Simulation summary

Q: What does r2SCAN give for AlReO4 in C2/m?
A: The calculated band-gap energy is 0.00 eV.

Task: estimate the rev-vdW-DF2 result for TaNbW2S8 in P-6m2 (on the lattice of TaNbW2Se8).
Answer: calculated band-gap energy 0.00 eV

Task: estimate the r2SCAN+rVV10 result for CaLu2BiPo2 in P-3m1.
Answer: calculated band-gap energy 0.00 eV

Q: What does HSE06@PBE give for PbSnS2 in #166 (using the PbSnSe2 cell parameters)?
A: The calculated band-gap energy is 0.51 eV.
Experiment gives unstrained PbSnS2 (Pnma) an optical gap of 1.05 eV.

Q: What does RPBE give for D022 HfAl3 in #139?
A: The calculated band-gap energy is 0.00 eV.

Task: estimate the PBEsol result for ZrTi3O8 in Cm (+3% biaxial strain in the (010) plane, other dimensions held).
Answer: calculated band-gap energy 2.51 eV

Q: What does WC give for w-BN (+2.25% [11-20]/[0001] shear strain)?
A: The calculated band-gap energy is 4.98 eV.
Measurements on unstrained BN (phase not stated) find a band gap of 6.4 eV (300 K, indirect).

Task: estimate the LDA result for cubic BaF2 (pressure: 2 GPa).
Answer: calculated band-gap energy 6.70 eV
When BaF2 (Fm-3m) at ambient pressure is measured, the band gap is 10.6 eV (probably a direct gap, at 298 K, by two-photon absorption).

Q: What does r2SCAN give for InGa2P2Sb in I-4m2?
A: The calculated band-gap energy is 0.47 eV.

Q: What does r2SCAN+rVV10 give for NaN3 in R-3m (+0.8% biaxial strain in the (0001) plane)?
A: The calculated band-gap energy is 4.40 eV.

Task: estimate the HSE06 result for antifluorite Li2Se in Fm-3m.
Answer: calculated band-gap energy 4.19 eV

Q: What does an optimally tuned hybrid give for KB2H7 in P212121?
A: The calculated band-gap energy is 10.71 eV.